Crystal	Space group	System	experimental value	Theory	Remark	Result
CoFeSi	Pnma	under 7.5 GPa	CoFeSi (Pnma): a = 4.942, b = 3.776, c = 7.172 Å (powder, Guinier X-ray diffraction, on the paper's own axes)	PBEsol	-	a-axis lattice constant 4.771 Å; b 3.644 Å; unit-cell parameter c 6.924 Å; calculated density 7.882 g/cm3; average nearest-neighbour interatomic distance 2.266 Å; shortest Si nearest-neighbour distance 2.253 Å
La3Mg2Ge4	C2/m	-	-	r²SCAN	-	incompressibility 63 GPa
K3LiP2O7	C2221	-	-	r2SCAN shifted to the HSE06 gap	-	RI at 589 nm (along a) 1.55; n (E ∥ b, λ = 589 nm) 1.55; refractive index nc at 589 nm 1.54
PaInTlBr6	P-31c	-	-	r2SCAN+rVV10	-	m(Pa) 0.97 Bohr magnetons
ZnMg3Se4	R-3m	-	-	PET-OMAD-S (machine-learned potential)	without LO-TO splitting	ω_max(Γ) 316 cm-1
Ga2Pt2YLa	P-3m1	-	-	r²SCAN	-	number of electrons in occupied 5d states per La atom 2.0; lanthanum 5d band centre (filled states only, Fermi level at zero) -2.55 eV; number of electrons in occupied 4f states per La atom 0.2; lanthanum 4f band centre (filled states only, Fermi level at zero) -1.78 eV; number of electrons in occupied 4d states per Y atom 2.0; yttrium 4d band centre (filled states only, Fermi level at zero) -2.93 eV
Ti2Ta2AlC3	P3m1	O substituting for C (site 4 of 6), 4.17% O	-	HSE06	-	DOS within ~0.4 eV of EF 0.244 states/eV per atom
PtRhCaGe2	I-4m2	-	-	r²SCAN	-	bandwidth of hyperbolic dispersion 0.00 eV; mean imaginary dielectric constant ε₂ due to interband transitions at wavelengths of 800 to 2500 nm 30
quaternary Heusler SnNiCoMn	F-43m	-	-	r²SCAN	-	DOS at EF 0.22 per eV per atom
RhCs2O3	Cmcm	-	-	r2SCAN+rVV10 shifted to the HSE06 gap	-	RI at 589 nm (along a) 3.35; n (E ∥ b, λ = 589 nm) 1.95; refractive index nc at 589 nm 1.71
C11H9AuCl3N	P-1	-	-	r2SCAN+rVV10	-	valence-band hole effective mass at an angle of 8° to the reciprocal axis a* 9.2 m0; hole effective mass at 29° from the normal to the ac plane 14 m0; hole effective mass at 10 degrees from the crystallographic c direction 34 m0
rhombohedral MnCoLa2O6	-	-	-	HSE06	-	calculated band gap 2.44 eV
Al3Ga8	C2/m	-	-	r²SCAN	-	enthalpy of formation 0.13 eV per atom
In5Ag2Sr	Immm	-	-	r²SCAN	-	shear modulus 22.4 GPa; elastic modulus 58.8 GPa; lateral contraction ratio ν 0.31; calculated density 7.24 g/cm3; bulk modulus 51.1 GPa; AU 0.14
Zr6N	P-31m	-	-	SevenNet-0 (machine-learned potential)	-	incompressibility 84 GPa
Ag2CdSiSe3S	Cm	N on Se's site, site 4b at 0.12 0.22 0.72	-	r2SCAN+rVV10 with HSE06 band edges	-	(-/0) charge transition level above the VBM 0.14 eV; (-/0) charge transition level below the CBM 1.37 eV
ZrSc2YS4	P2/m	-	-	r²SCAN	-	shear modulus 55.3 GPa; elastic modulus 142 GPa; lateral contraction ratio ν 0.29; calculated density 4.46 g/cm3; bulk modulus 112 GPa; AU 2.5
ZnNi4Ca	P-6m2	-	-	r²SCAN	-	interband imaginary permittivity ε″ at 3 eV 9.6; interband imaginary permittivity ε″ at 5 eV 5.9
Sn4IrRhMg2	Amm2	-	-	r²SCAN	metallic, and in good metals electrons carry most of the heat	Pugh's ratio B/G 2.25; longitudinal elastic wave velocity (vl) 4.39 km s⁻¹; shear sound velocity 2.32 km s⁻¹; Debye velocity 2.59 km s⁻¹; T_Debye 283 K; κph,min 0.67 W m-1 K-1
CrMn2Pb2O9	P-1	-	-	r2SCAN+U and HSE06	-	low-frequency dielectric constant 24.2
FeCuSe2	P-42m	-	-	r2SCAN+rVV10	-	spin moment per Fe atom 3.25 Bohr magnetons
P21 HfZrO4(10-2) [ferroelectric hafnia (210)]/Cmcm NaAlF4(010) stack	-	-	-	r2SCAN+rVV10	-	work of separation W_sep 0.703 J/m2; d_min (film–substrate) 2.17 Å; interface dipole potential 1.11 eV
FeMnN2	I-42d	-	-	r²SCAN	-	Curie point temperature 1090 K; magnetic transition temperature (MFA) 1550 K; Weiss temperature -1830 K; magnon band width 487 meV
Tl2PbI2Br2	I4/mmm	-	-	r2SCAN+rVV10 shifted to the HSE06 gap	-	refractive index for 589 nm light polarised normal to the c axis 2.43; refractive index nc at 589 nm 2.72